DFT results

Compound; Space group; Case; Functional; Remark; Result; experiment
nickel chromium oxide (NiCrO4); Cmcm; (111) surface plane; DFT-r2SCAN; -; surface energy σ 0.79 J/m2; -
P-3m1 Sc2C(0001) on P63/mmc Ho(10-10); -; -; r²SCAN+rVV10; -; "shortest interatomic distance across the interface 3.11 Å; ΔΦ (Sc2C relative to Ho) 0.581 eV"; -
cesium manganese gallium sulfide (Cs2MnGaS4); Fddd; -; r²SCAN+rVV10; -; "Ga 4p PDOS per atom integrated over occupied states 1.8; S 3p PDOS per atom integrated over occupied states 4.9; mean energy of the filled sulfur 3p states measured from the valence band edge -2.35 eV"; -
AgGeSbO5; C2/c; -; DFT-r2SCAN; -; "principal component of the electric field gradient at the antimony site -7.52 ×10²¹ V/m²; electric field gradient asymmetry η at the antimony nucleus 0.98; Sb quadrupolar coupling constant C_Q (absolute value) 98.7 MHz; highest pure quadrupole resonance frequency of antimony 26.2 MHz"; -
VIr3(110) (Pm-3m) with a TiRu(110) (Pm-3m) overlayer; -; -; r²SCAN+rVV10; -; "interfacial work of separation 5.34 J/m2; shortest interatomic distance across the interface 2.47 Å; ΔΦ (TiRu relative to VIr3) -0.150 eV"; -
barium cerium niobium oxide (Ba2CeNbO6); C2/m; -; r²SCAN+U shifted to the HSE06 gap; -; "calculated onset–gap separation (E_onset − E_gap) 2.38 eV; direct absorption edge (α = 10 μm⁻¹) 5.86 eV; absorption coefficient at 589 nm from direct transitions 0.067 per μm; η_max of an ideal 0.5 μm thick solar cell (direct transitions only) 4.9 %"; -
NaCl-type RuH; -; 99Ru Mössbauer effect; DFT-r2SCAN; -; "δ(Ru) relative to metallic Ru -0.52 mm/s; electric quadrupole interaction parameter eQV_zz for ruthenium 0.00 mm/s"; -
CdSiP2 chalcopyrite; -; at 1 GPa; PET-OMAD-S (machine-learned potential); -; "average lattice thermal conductivity at room temperature 10.43 W/(m·K); basal-plane (⊥ c) lattice thermal conductivity at room temperature 10.72 W/(m·K); lattice thermal conductivity κ_L along c at room temperature 9.848 W/(m·K); average κ_L at room temperature (isotopically pure) 10.73 W/(m·K)"; "CdSiP2 (I-42d) at ambient pressure: thermal conductivity 13.6 W/(m K) (295 K); CdSiP2 (chalcopyrite, I-42d) at ambient pressure: thermal conductivity 13.6 W/(m K) (single crystal)"
cesium calcium mercury fluoride (Cs2CaHgF6); Fm-3m; -; r²SCAN+rVV10; -; "mass density 5.57 g/cc; energy relative to competing phases 2 meV per atom; E_coh 4.00 eV per atom"; -
intermetallic Au4Ga4Sn3; Immm; -; DFT-r2SCAN; -; "hyperbolic bandwidth 0.00 eV; mean imaginary dielectric constant ε₂ due to interband transitions at wavelengths of 800 to 2500 nm 73"; -
C12H8Br2AuN4; P-1; at 7.5 GPa; HSE06+D3(BJ); -; calculated E_gap 0.00 eV; -
silver cadmium indium selenide (AgCd2InSe4); I-42m; N_Se center; r²SCAN+rVV10 with HSE06 band edges; further charges may be stable; "(0/−) level relative to the valence band maximum 0.30 eV; (0/−) level's depth below the conduction band minimum 0.90 eV"; -
BaMoO3; C2221; (001) surface, ending in BaO3 over Mo and, on the other side, ending in Mo over BaO3; r²SCAN+U; -; "γ_avg 1.14 J/m2; E_SS − E_V (filled surface states) 0.21 eV; mean tensile surface stress τ (in-plane average) -0.3 N/m"; -
intermetallic CrCoAl12; Amm2; -; DFT-r2SCAN; -; N(E_F) 0.22 per eV per atom; -
Ag2(NO3)Br; Pnma; H_i center; r²SCAN with HSE06 band edges; By its imaginary polar vibration the perfect crystal would distort at 0 K, and these numbers are for the undistorted form; "number of singly occupied orbitals in the +1 charge state 0.00; number of singly occupied orbitals in the 0 charge state 1; number of singly occupied orbitals in the -1 charge state 0.00"; -
Al8SbAs7; F-43m; at 300 K; DFT-r2SCAN; -; "phonon frequency below which 50% of the heat is carried 61 cm^-1; phonon frequency below which 90% of the heat is carried 115 cm^-1"; -
intermetallic HfZrTi; P-6m2; -; DFT-r2SCAN; -; "Zr quadrupolar coupling constant C_Q (absolute value) 15.5 MHz; highest pure quadrupole resonance frequency of zirconium 4.65 MHz; principal component of the electric field gradient at the titanium site -0.65 ×10²¹ V/m²; electric field gradient asymmetry η at the titanium nucleus 0.00; Ti quadrupolar coupling constant C_Q (absolute value) 3.90 MHz; highest pure quadrupole resonance frequency of titanium 0.835 MHz"; -
cubic VN; -; -; vdW-DF2; -; site-resolved spin magnetic moment of V 0.78 Bohr magnetons; -
NaSr7Ti4V4N16; Cm; double counting: fixed, bands: r2scan, kelvin: 600; r²SCAN+DMFT at 600 K with a fixed double counting; -; proportion of states on the magnetic ions at the poorer edge of the DMFT band gap, defined as 0 if the gap is absent or set by a broad band 0.00 %; -
barium gold silicide (Ba2Au3Si); Pmm2; -; DFT-r2SCAN; -; "unscreened Drude ħω_p 3.15 eV; lowest bare plasma energy over all polarisations 2.30 eV; lowest plasmon energy 7.86 eV; −ε_1/ε_2 at 633 nm 0.25; α_s (opaque sample) 51 %; VLT (10 nm film) 39 %"; -
cadmium zinc selenide (CdZn3Se4); P-43m; hole carriers; HSE06 + SOC; -; "highest power factor normalised by the relaxation time at room temperature 7.0 ×10¹⁰ W/(m K² s); highest power factor normalised by the relaxation time at 600 K 24 ×10¹⁰ W/(m K² s); highest power factor normalised by the relaxation time at 900 K 51 ×10¹⁰ W/(m K² s)"; -
mercury cadmium sulfide (HgCd2S3); Cc; -; HSE06 + SOC; -; intrinsic Seebeck coefficient at 900 K with DOS scattering -821 μV K⁻¹; -
intermetallic Sc8PtAu2; C2/m; -; DFT-r2SCAN; -; density of states at the Fermi level with spin-orbit coupling 0.36 per eV per atom; -
intermetallic LiPd; P-6m2; -; DFT-r2SCAN; -; "unscreened Drude ħω_p 6.31 eV; lowest bare plasma energy over all polarisations 3.51 eV; lowest plasmon energy 7.57 eV; −ε_1/ε_2 at 633 nm 0.57; α_s (opaque sample) 37 %"; -